DFT results

## Np₂NaK₃O₆ [#15]
r²SCAN+U results
average volume per atom: 16.6 A^3/atom

## PuCuF₆ [#2]
DFT-r2SCAN results
average volume per atom: 14.8 A^3/atom

## HfVSb [I4/mmm], +0.5% biaxial strain in the (110) plane
DFT-r2SCAN results
average volume per atom: 19.3 A^3/atom

## In₃Rh₂ [#164]
PET-OMat-S (machine-learned potential) results
average volume per atom: 19.7 A^3/atom

## NbTa₃Ti [#12]
DFT-r2SCAN results
average volume per atom: 17.8 A^3/atom

## C₂₂H₁₈O₂ [#2], under an applied pressure of 4 GPa
r²SCAN+D3(BJ) results
remark: doubtful: the cell isn't fully relaxed
average volume per atom: 7.6 A^3/atom
expt.: C22H18O2 (P-1) at ambient pressure: volume = 9.35 Å³/atom (100 K, diffraction)

## Ir₂ZnSr₆O₁₂ [#12]
DFT-r2SCAN results
average volume per atom: 13.9 A^3/atom

## C18H36I20N4 [P-1]
r²SCAN+rVV10 results
average volume per atom: 17.0 A^3/atom

## Ti₃MgLa₂Ca₂O₁₂ [#14]
DFT-r2SCAN results
average volume per atom: 11.7 A^3/atom

## Ti5VC3 [C2/m]
DFT-r2SCAN results
average volume per atom: 12.7 A^3/atom

## Ti₃SiB [#63], under an applied pressure of 6 GPa
DFT-PBEsol results
average volume per atom: 13.3 A^3/atom

## SnAg₃ [#25]
DFT-PBEsol results
average volume per atom: 18.4 A^3/atom
expt.: SnAg3 (Pmmn): volume = 18.49 Å³/atom (diffraction)

## SnZn₂La₃ [#123]
DFT-r2SCAN results
average volume per atom: 27.9 A^3/atom

## AlGa₃Ni₆ [#11]
DFT-r2SCAN results
average volume per atom: 11.6 A^3/atom

## RaB₄S₇ [#31]
DFT-r2SCAN results
average volume per atom: 17.2 A^3/atom

## K₂Mg₂SbBi [#99]
optPBE-vdW results
average volume per atom: 33.2 A^3/atom